Reported measurements

CeOs4P12 (skutterudite, Im-3, Z = 2) | measured | volume of the unit cell 527 Å³
BaFe12O19 (magnetoplumbite (M type), P63/mmc, Z = 2, 298 K) | measured | volume of the unit cell 695 Å³
ZrI2 (Pmn21, Z = 4, diffraction) | measured | volume of the unit cell 381 Å³
ZnAu3 (Cmce, 32 atoms per cell, diffraction) | measured | volume of the unit cell 520 Å³
Sm2Ti2O7 (cubic pyrochlore, Fd-3m, 88 atoms per cell, 5 K, neutron powder diffraction) | measured | volume of the unit cell 1070 Å³
Au2Pb (C15 Cu2Mg type, Fd-3m, 24 atoms per cell) | measured | volume of the unit cell 502 Å³
Pd (Fm-3m, 4 atoms per cell, photographic X-ray diffraction) | measured | volume of the unit cell 59 Å³
SrTiO3 (perovskite, Pm-3m, 5 atoms per cell, cubic or pseudocubic cell) | measured | volume of the unit cell 60 Å³
EuCl3O12 (P63/m, 32 atoms per cell, diffraction) | measured | volume of the unit cell 426 Å³
DyCoSi2 (Cmcm, Z = 4, diffraction) | measured | volume of the unit cell 255 Å³
Fe3O4 (Fd-3m, 56 atoms per cell, powder X-ray diffraction) | measured | volume of the unit cell 592 Å³
NiS2 (pyrite, Pa-3, Z = 4) | measured | volume of the unit cell 183 Å³